With r²SCAN + SOC, we obtain for Sc2Ni3Pd3 (Pmmm) a spin magnetisation of 0.10 T.
Calculations on Fe21Al2B6 (Fm-3m) with r²SCAN + SOC yield a spin magnetisation of 1.91 T.
With r²SCAN + SOC, we obtain for NiPd3Zn (C2/c) a spin magnetisation of 0.21 T.
Calculations on Nb5Cr4Fe (P4/mmm) with r²SCAN + SOC yield a spin magnetisation of 0.16 T.
With r²SCAN + SOC, we obtain for Ta4Co2N (Fd-3m) a spin magnetisation of 0.36 T.
With r²SCAN + SOC, we obtain for KSrVCl6 (P-31c) a spin magnetisation of 0.09 T.
Calculations on WCo5Pt6 (Cmmm) with r²SCAN + SOC yield a spin magnetisation of 0.21 T.
Experimentally, MnPtSi (Pnma) has a saturation moment per atom of 0.9667 μB (powder, in a saturating field, 1.8 K, SQUID magnetometry). Calculations on MnPtSi (Pnma) with r²SCAN + SOC yield a spin magnetisation of 0.94 T.
With r²SCAN + SOC, we obtain for VFeNiAl (F-43m) a spin magnetisation of 0.49 T.
With r²SCAN + SOC, we obtain for Co2CrGe Heusler alloy a spin magnetisation of 1.01 T.
With r²SCAN + SOC, we obtain for SrLa3Mn3CrO12 (R3) a spin magnetisation of 0.40 T.
With r²SCAN + SOC, we obtain for TiNi2Pd6 (C2/m) a spin magnetisation of 0.17 T.